First-principles data

PBEsol, harmonic run on LuAcWO6 in P6322 finished: top-to-bottom frequency ratio of the lowest-lying gap in the PBEsol phonon spectrum (1 when there is no gap) = 1.08, ZPE (PBEsol) = 61.0 meV/atom, vibrational entropy at 298 K (PBEsol) = 211.5 J/(mol K), harmonic lattice specific heat at 298 K computed with the PBEsol functional = 176.4 J/(mol K)
PET-OMAD-S (machine-learned potential) run on hexagonal Lu (lutetium) in P6_3/mmc finished: softest optical mode frequency at q = 0 (negative if unstable) = 65.85 cm^-1, direction-averaged CLTE at 300 K = 9.963 ppm/°C, basal-plane linear expansion coefficient α⊥ at 300 K = 8.377 ppm/°C, linear thermal expansion coefficient parallel to the c axis at 300 K = 13.14 ppm/°C, Grüneisen constant γ at 300 K = 0.941, Cp (300 K) = 24.80 J/(mol K); vs experimental value: linear thermal expansion coefficient = 9.9 10⁻⁶/K (hexagonal), linear thermal expansion coefficient = 4.8 10⁻⁶/K (in the basal plane, 295 K, CRC Handbook rare-earth table), linear thermal expansion coefficient = 20 10⁻⁶/K (along c, 293 K), Grüneisen parameter = 1.15 (hcp), heat capacity = 26.9 J/(mol K) (298.15 K, evaluated compilation)
a learned potential, quasi-harmonic to first order, at constant pressure, on a structure that the potential relaxed and DFT didn't run on hexagonal Sn3ZnZr5 in P6_3/mcm finished: MLIP-predicted specific heat at constant pressure at 300 K = 216.9 J/(mol K)
LDA run on rock-salt MgSe in Fm-3m finished: direction-averaged CLTE at 300 K = 16.06 ppm/°C, Grüneisen constant γ at 300 K = 1.686, Cp (300 K) = 48.04 J/(mol K), S_298.15 = 65.04 J/(mol K); vs experimental value: heat capacity = 47.98 J/(mol K) (rock salt, 298 K), standard entropy = 62.76 J/(mol K) (rock salt, 298 K)
a learned potential, harmonic, on a structure that the potential relaxed and DFT didn't run on orthorhombic SnTa2 in Pnma, element: Sn finished: upper edge divided by lower edge of the lowest-frequency gap in the phonon spectrum computed with a machine-learning force field (1 without a gap) = 1, MLIP zero-point energy E_ZPE = 26.0 meV/atom, vibrational contribution to the entropy at T = 298 K (ML potential) = 109.8 J/(mol K), Sn phonon band center (MLIP) = 158 cm^-1, 1D u_rms (Sn, 298 K, ML potential) = 0.062 Å
GGA-PBEsol run on cubic Zn3AlRh4 in Im-3m finished: direction-averaged CLTE at 300 K = 9.853 ppm/°C, Grüneisen constant γ at 300 K = 2.037, Cp (300 K) = 191.20 J/(mol K), S_298.15 = 240.40 J/(mol K)
PET-OMat, harmonic, at constant volume, on a structure that the potential relaxed and DFT didn't run on Na2FePtO4(OH) in C2/m finished: harmonic heat capacity at 298 K by a learned potential = 186 J/(mol K)
PBEsol, harmonic run on orthorhombic Pu2MnN3 in Immm finished: ω_max (PBEsol phonons) = 839 cm^-1, GGA-PBEsol frequency of the leading phonon instability (negative, 0 if absent) = 0 cm^-1, softest optical mode frequency at q = 0 in GGA-PBEsol (negative if unstable) = 99 cm^-1, harmonic lattice specific heat at 298 K computed with the PBEsol functional = 123.0 J/(mol K)